Computed values

PET-OMat-S (machine-learned potential) run on cubic ordered Sn0.5Si0.5C2As4 in No. 215 (remark: without LO-TO splitting) finished: top zone-centre optical mode = 1038 cm⁻¹
rVV10 run on TaF3Br in C2/m (remark: without LO-TO splitting) finished: top zone-centre optical mode = 633 cm⁻¹
DFT (PBEsol) run on monoclinic NiPt2Ru3 in No. 8 (remark: without LO-TO splitting) finished: top zone-centre optical mode = 259 cm⁻¹
r2SCAN meta-GGA run on russellite Bi2O6W (remark: without LO-TO splitting) finished: top zone-centre optical mode = 985 cm⁻¹; vs measured: highest zone-centre phonon 816 cm⁻¹ (orthorhombic Aurivillius, powder, 300 K, Raman)
HSE06+D3(BJ) run on monoclinic AsSi in No. 12, at 1.5 GPa (remark: without LO-TO splitting) finished: top zone-centre optical mode = 547 cm⁻¹
PET-OMat-S (machine-learned potential) run on tetragonal CrFeP2Sr in No. 119 (remark: without LO-TO splitting) finished: top zone-centre optical mode = 405 cm⁻¹
SevenNet-0 (machine-learned potential) run on V8Ge in I4/mmm (remark: without LO-TO splitting) finished: top zone-centre optical mode = 227 cm⁻¹
DFT (PBEsol) run on cubic Co4IrTi in No. 216 (remark: without LO-TO splitting) finished: top zone-centre optical mode = 409 cm⁻¹
HSE06 hybrid DFT run on L12 Co3V (remark: without LO-TO splitting) finished: top zone-centre optical mode = 326 cm⁻¹
r2SCAN meta-GGA run on orthorhombic Al2O5Ti in No. 62 (remark: without LO-TO splitting) finished: top zone-centre optical mode = 977 cm⁻¹
DFT (PBEsol) run on Sr2Ga2Al2TeS7 in Cm, +1.2% uniaxial strain along [100] (remark: without LO-TO splitting) finished: top zone-centre optical mode = 457 cm⁻¹
r2SCAN meta-GGA run on NASICON-type NaO12P3Zr2 (remark: without LO-TO splitting) finished: top zone-centre optical mode = 1210 cm⁻¹
r2SCAN meta-GGA run on InGeTe2 in R-3m, +3% biaxial strain in the (0001) plane, other dimensions held (remark: without LO-TO splitting) finished: top zone-centre optical mode = 133 cm⁻¹
DFT (PBEsol) run on cubic La3OZn in No. 221 (remark: without LO-TO splitting) finished: top zone-centre optical mode = 388 cm⁻¹
r2SCAN meta-GGA run on orthorhombic BFMg2O3 in No. 62 (remark: without LO-TO splitting) finished: top zone-centre optical mode = 1433 cm⁻¹
DFT (PBEsol) run on AgCu2Al in Pmm2 (remark: without LO-TO splitting) finished: top zone-centre optical mode = 281 cm⁻¹
PET-OMat-S (machine-learned potential) run on cubic BaNNd3 in No. 221 (remark: without LO-TO splitting) finished: top zone-centre optical mode = 192 cm⁻¹
r2SCAN+rVV10 run on monoclinic Ag2CdSe2SiTe2 in No. 5 (remark: without LO-TO splitting) finished: top zone-centre optical mode = 401 cm⁻¹
r2SCAN meta-GGA run on Bi2TeO6 in Cmce (remark: has imaginary modes; without LO-TO splitting) finished: top zone-centre optical mode = 810 cm⁻¹
rev-vdW-DF2 run on L1₁-ordered CuPt, at 9 GPa (remark: without LO-TO splitting) finished: top zone-centre optical mode = 255 cm⁻¹
MACE-MPA-0 (machine-learned potential) run on orthorhombic Lu2O7TaY in No. 63 (remark: without LO-TO splitting) finished: top zone-centre optical mode = 862 cm⁻¹
r2SCAN meta-GGA run on ilmenite-type AgO3Sb (remark: has imaginary modes; without LO-TO splitting) finished: top zone-centre optical mode = 648 cm⁻¹
DFT (PBEsol) run on Ca3Ga2O6 in I4/mmm (remark: without LO-TO splitting) finished: top zone-centre optical mode = 690 cm⁻¹
MACE-MPA-0 (machine-learned potential) run on tetragonal IrV, +5.4% shear strain between [110] and [001] (remark: without LO-TO splitting) finished: top zone-centre optical mode = 225 cm⁻¹
HSE06 hybrid DFT run on tetragonal Ag2Ca3Cu in No. 123 (remark: without LO-TO splitting) finished: top zone-centre optical mode = 163 cm⁻¹
r2SCAN+D3(BJ) run on PbCl4 in I-42m, at 1.5 GPa (remark: without LO-TO splitting) finished: top zone-centre optical mode = 340 cm⁻¹
r2SCAN meta-GGA run on CsLiI2 in P4/nmm, +3% uniaxial strain along [001], other dimensions held (remark: without LO-TO splitting) finished: top zone-centre optical mode = 305 cm⁻¹
HSE06 hybrid DFT run on VRe2 in I4/mmm (remark: without LO-TO splitting) finished: top zone-centre optical mode = 320 cm⁻¹
WC run on hexagonal RbS2Y in No. 194, +2.25% biaxial strain in the (10-10) plane (remark: without LO-TO splitting) finished: top zone-centre optical mode = 304 cm⁻¹
r2SCAN meta-GGA run on monoclinic BrHK2O in No. 11 (remark: without LO-TO splitting) finished: top zone-centre optical mode = 3763 cm⁻¹
DFT (PBEsol) run on orthorhombic Al4IrPd2 in No. 65 (remark: without LO-TO splitting) finished: top zone-centre optical mode = 360 cm⁻¹
r2SCAN+rVV10 run on cubic Cl6SnTl2 in No. 225 (remark: without LO-TO splitting) finished: top zone-centre optical mode = 321 cm⁻¹